When monoclinic GeS₄Sn₂ [P2₁/m, No. 11] is calculated with DFT-HSE06, the calculated Eg^dir is 2.16 eV, the calculated Eg (with SOC) is 1.67 eV and the calculated SOC-corrected minimum direct gap is 2.13 eV.
We ran r2SCAN+U on monoclinic Ba₃Cu₂Er₂O₁₀Pt [C2/m, No. 12] (remark: 4f levels left out) and found that its calculated Eg^dir is 1.82 eV and its calculated Eg (with SOC) is 1.67 eV.
When monoclinic indium germanate is calculated with DFT-HSE06, the calculated Eg^dir is 3.89 eV, the D_calc is 5.67 g/cm^3 and the decomposition energy ΔEd (compound minus competing phases) is -27 meV/atom. Experimentally, it has a band gap of 4.43 eV.
We ran DFT-HSE06 on Ga2Se5 [C2/m] and found that its calculated Eg^dir is 2.12 eV and its calculated Eg (with SOC) is 1.71 eV.
When orthorhombic Dy₃NS₃ [Pnma, No. 62] is calculated with DFT-HSE06 (remark: 4f levels left out), the calculated Eg^dir is 2.27 eV.
When rhombohedral BrCr₂CuS₃ [R3̄m, No. 166] is calculated with DFT-HSE06, the calculated Eg^dir is 1.72 eV.
We ran r2SCAN+U on rhombohedral CuO₃V [R3c, No. 161] and found that its calculated Eg^dir is 1.07 eV.
When orthorhombic ordered CdTe₀.₂₅Se₀.₇₅ [Pmm2, No. 25] is calculated with r2SCAN+rVV10, the calculated Eg^dir is 0.83 eV.
We ran DFT-HSE06 on monoclinic Cl₃NaZn [C2/c, No. 15] and found that its calculated Eg^dir is 5.82 eV and its calculated Eg (with SOC) is 5.81 eV.
When cubic As₄Au₃Dy₃ [I4̄3d, No. 220] is calculated with DFT-HSE06 (remark: 4f levels left out), the calculated Eg^dir is 1.30 eV.
We ran r2SCAN+U on hexagonal neptunium tribromide [P6₃/m, No. 176] and found that its calculated Eg^dir is 2.67 eV and its calculated Eg (with SOC) is 2.43 eV.
When InSnTe3 [P-31m] is calculated with DFT-HSE06, the calculated Eg^dir is 0.98 eV, the calculated Eg (with SOC) is 0.61 eV and the calculated SOC-corrected minimum direct gap is 0.74 eV.
When triclinic C₁₈H₂₀O₂ [P1̄, No. 2] is calculated with DFT-HSE06, the calculated Eg^dir is 4.64 eV and the calculated Eg (with SOC) is 4.58 eV.
We ran r2SCAN+rVV10 on Na2U3S8 [C2/m] and found that its calculated Eg^dir is 0.10 eV and its calculated Eg (with SOC) is 0.00 eV.
We ran DFT-HSE06 on orthorhombic S₄SiSr₂ [Pnma, No. 62] and found that its calculated Eg^dir is 4.01 eV and its calculated Eg (with SOC) is 4.01 eV. Experimentally, S4SiSr2 (monoclinic P21/m) has a band gap of 4.35 eV (powder, diffuse reflectance).
When triclinic CoLi₂O₄Rb₂ [P1̄, No. 2] is calculated with DFT-HSE06, the calculated Eg^dir is 3.25 eV.
We ran r2SCAN+rVV10 on orthorhombic FGaTe [Pnnm, No. 58] and found that its calculated Eg^dir is 2.53 eV and its calculated Eg (with SOC) is 2.18 eV.
When trigonal Cs₂O₇Tl₄ [P3̄1m, No. 162] is calculated with DFT-HSE06, the calculated Eg^dir is 1.15 eV, the calculated Eg (with SOC) is 1.07 eV and the calculated SOC-corrected minimum direct gap is 1.11 eV.
When monoclinic CaCuScTe₃ [P2₁/m, No. 11] is calculated with DFT-HSE06, the calculated Eg^dir is 0.89 eV, the calculated Eg (with SOC) is 0.68 eV and the calculated SOC-corrected minimum direct gap is 0.71 eV.
When hexagonal BaO₄Sn₃ [P6̄2c, No. 190] is calculated with DFT-HSE06, the calculated Eg^dir is 2.58 eV, the D_calc is 5.92 g/cm^3 and the decomposition energy ΔEd (compound minus competing phases) is 34 meV/atom.
We ran DFT-HSE06 on triclinic KCmCl₄ [P1̄, No. 2] and found that its calculated Eg^dir is 6.01 eV and its calculated Eg (with SOC) is 5.48 eV.
When monoclinic F₆K₂LaNa [P2₁/c, No. 14] is calculated with DFT-HSE06, the calculated Eg^dir is 8.62 eV and the calculated Eg (with SOC) is 8.59 eV.
When CsK2TeCl [Cmcm] is calculated with r2SCAN+rVV10, the calculated Eg^dir is 2.20 eV and the calculated Eg (with SOC) is 2.12 eV.
We ran DFT-HSE06 on NaLi2Gd2AlSi2O8F4 [Ibca] and found that its calculated Eg^dir is 6.23 eV, its D_calc is 4.83 g/cm^3 and its decomposition energy ΔEd (compound minus competing phases) is 49 meV/atom.